First-principles data

| Compound | Symmetry | System | Functional | Remark | Result | experiment |
|---|---|---|---|---|---|---|
| BaO$_4$ | C2/c, no. 15 | (110) face | DFT-r2SCAN | - | surface energy 0.23 J/m2 | - |
| olivine-type ZnLi$_2$I$_4$ | - | - | r2SCAN+rVV10 | - | modulus of rigidity 10.3 GPa; E 26.1 GPa; Poisson's coefficient ν 0.27; crystallographic density D$_x$ 4.49 g/cm3; bulk modulus 18.5 GPa; universal anisotropy index (5G_V/G$_R$ + K$_V$/K$_R$ − 6) 0.28 | - |
| KNiF$_3$(110) (Pm$\bar{3}$m)/InP(110) (F$\bar{4}$3m) junction, coincidence cell 2 | - | - | r2SCAN+rVV10 | - | work of separation (WoS) 0.779 J/m2; shortest nearest-neighbor distance across the interface 2.27 Å; interface dipole barrier -1.01 eV | - |
| GaIn$_4$Mg$_3$ | C2/m, no. 12 | - | DFT-r2SCAN | - | R at λ = 450 nm 85 %; R at λ = 550 nm 82 %; R at λ = 633 nm 81 %; R at λ = 650 nm 81 % | - |
| SnAl$_3$IrY$_3$Si | P$\bar{6}$, no. 174 | - | DFT-r2SCAN | - | DOS at the Fermi level 0.24 per eV per atom | - |
| Pd$_3$LaO$_4$ | Pm$\bar{3}$n, no. 223 | - | DFT-r2SCAN | - | free-carrier plasma frequency 2.37 eV; rms electron group velocity at E$_F$ 2.59 ×10⁵ m/s; ρ$_{0λ}$ product 24.6 ×10⁻¹⁶ Ω m² | - |
| Sn$_2$Ni$_3$Cu$_3$ | Fmmm, no. 69 | +3% biaxial strain in the (100) plane | OFR2 | - | average DOS within approximately ±0.2 eV of the Fermi level 0.574 states/eV per atom | - |
| MgSnO3 | Pnma | - | DFT-r2SCAN | - | b-axis hole effective mass 1.9 m₀; hole effective mass along the a axis 5.6 m₀; m$_h$* along c 22 m₀ | - |
| CaSr$_3$Si$_4$O$_{12}$ | C2, no. 5 | - | DFT-r2SCAN | - | crystallographic density D$_x$ 3.76 g/cm3; atomization energy per atom 6.22 eV per atom | - |
| Ru$_4$Ti$_3$Ge | Pmmm, no. 47 | - | DFT-r2SCAN | - | NN Ti–Ru separation 2.61 Å; NN Ru–Ge separation 2.63 Å | - |
| Ag$_2$BaTe$_2$ | Pnma, no. 62 | - | r2SCAN+rVV10 shifted to the HSE06 gap | - | n(0) 2.97; optical permittivity ε$_{opt}$ 8.81; index of refraction at 589 nm 3.53; birefringence in the long-wavelength limit 0.144; birefringence (λ = 589 nm) 0.613; E$_{onset}$ (direct absorption, α = 1/μm) 1.52 eV | - |
| IrScB$_4$ | Pbam, no. 55 | - | DFT-r2SCAN | - | Re(ε) at 633 nm 8.2; imaginary permittivity ε″ at 633 nm 12 | - |
| PbCa$_3$H$_2$ | Cmcm, no. 63 | - | HISS | - | Θ$_D$ (elastic) 302.7 K | - |
| InSc$_2$Na$_3$Se$_6$ | C2/m, no. 12 | - | DFT-r2SCAN | - | CBM effective mass 0.71 m₀ | - |
| Au$_3$RhSr$_2$Ge$_4$ | P$\bar{4}$m2, no. 115 | - | DFT-r2SCAN | - | unscreened free-electron (Drude) plasma energy 4.89 eV; smallest eigenvalue of the unscreened plasma frequency tensor 2.92 eV; lowest plasmon excitation energy 13.19 eV; LSPR quality factor −ε′/ε″ (λ = 633 nm) 0.67; solar absorptance at zero transmittance 37 %; luminous transmittance of a 10 nm thick film 42 % | - |
| Nb$_3$Sn$_2$CsO$_{10}$ | Pmc2$_1$, no. 26 | - | DFT-r2SCAN | - | magnetic moment 0.00 μ_B/atom | - |
| Cs2SCl4IBr | I4mm | - | DFT-r2SCAN | - | lowest zone-centre optic mode frequency (negative when imaginary) 38.18 cm-1 | - |
| ScInC3N6 | Cm | - | DFT-PBEsol | - | CBM effective mass 1.38 m₀ | - |
| GeS | P3m1, no. 156 | +2% biaxial strain in the (0001) plane | HSE12s | - | calculated lowest direct bandgap 1.982 eV | unstrained GeS (Pnma): smallest direct gap = 1.6 eV (single crystal, room-temperature absorption) |
| Y$_3$Eu | Imm2, no. 44 | - | DFT-r2SCAN | - | DOS at the Fermi level 0.66 per eV per atom | - |
| BP(110) (F$\bar{4}$3m) deposited on AgCl(110) (Fm$\bar{3}$m) | - | - | r2SCAN+rVV10 with HSE06 band edges | - | hole barrier from BP into AgCl 1.63 eV; electron barrier from AgCl into BP 1.23 eV | - |
| interface of InAsSb (87.5% Sb) with InGaSb (93.75% In), coherently strained to (001)-oriented InSb | - | - | HSE06+SOC | a layer has next to no gap | electron barrier from InAs$_{0.125}$Sb$_{0.875}$ into In$_{0.9375}$Ga$_{0.0625}$Sb 0.142 eV; hole barrier from InAs$_{0.125}$Sb$_{0.875}$ into In$_{0.9375}$Ga$_{0.0625}$Sb -0.021 eV; calculated band gap E$_g$ of InAs$_{0.125}$Sb$_{0.875}$ -0.097 eV; calculated band gap E$_g$ of In$_{0.9375}$Ga$_{0.0625}$Sb 0.025 eV | - |
| Y$_6$CTe$_3$Se$_2$ | C2/m, no. 12 | - | r2SCAN+rVV10 | - | average QTAIM atomic volume of Y 16.3 Å^3; average QTAIM atomic volume of C 23.1 Å^3; average QTAIM atomic volume of Te 38.9 Å^3; average QTAIM atomic volume of Se 31.2 Å^3 | - |
| Zn$_6$Y$_5$Sr | Cmmm, no. 65 | - | DFT-r2SCAN | - | DOS at the Fermi level 0.73 per eV per atom | - |
| Pt$_4$Ta$_2$Zr$_2$SiGe$_3$ | Pm, no. 6 | 1 + 1 superlattice | DFT-r2SCAN | - | average distance between Zr and its 15 nearest neighbours 3.048 Å; average distance between Ta and its 15 nearest neighbours 3.048 Å | - |
| AlPtSr$_2$ | R3m, no. 160 | +2.4% biaxial strain in the (0001) plane | TPSS | - | average DOS within approximately ±0.2 eV of the Fermi level 0.852 states/eV per atom; average Fermi velocity 4.194 10⁵ m/s | - |
| IrCa$_3$SrO$_6$ | C2, no. 5 | - | DFT-r2SCAN | - | hull distance 31 meV per atom; atomization energy per atom 5.51 eV per atom; crystallographic density D$_x$ 5.64 g/cm3; heat of formation with spin-orbit effects included -2.591 eV per atom | - |
| Yb-211 (CuYb$_2$BaO$_5$) | - | - | DFT-r2SCAN | - | calculated E$_g$ 0.30 eV | - |
| Ti$_{11}$LaO$_{20}$ | P$\bar{1}$, no. 2 | - | r2SCAN+U | - | electron effective mass along an axis tilted 2 degrees from [110] 11 m₀; electron effective mass along an axis tilted 7 degrees from [1$\bar{1}$0] 40 m₀ | - |
| HgCu$_2$O$_3$ | R$\bar{3}$m, no. 166 | - | RPA@r2SCAN | - | enthalpy of formation -0.44 eV per atom | - |
| C6H5O3PSn | Cc | - | r2SCAN+rVV10 | - | depth of the monolayer valence band maximum below the vacuum level 5.36 eV; electron affinity E$_{EA}$ of the free-standing monolayer 1.40 eV; layer thickness z$_{max}$ − z$_{min}$ from atomic coordinates 12.56 Å; layer-to-layer distance in the crystal 11.57 Å; shortest interlayer contact 2.17 Å | - |
| La$_2$GeRuO$_8$ | C2, no. 5 | - | r2SCAN shifted to the HSE06 gap | - | n(0) 2.26; optical permittivity ε$_{opt}$ 5.09; index of refraction at 589 nm 2.53; birefringence in the long-wavelength limit 0.169; birefringence (λ = 589 nm) 0.392; E$_{onset}$ (direct absorption, α = 1/μm) 2.09 eV | - |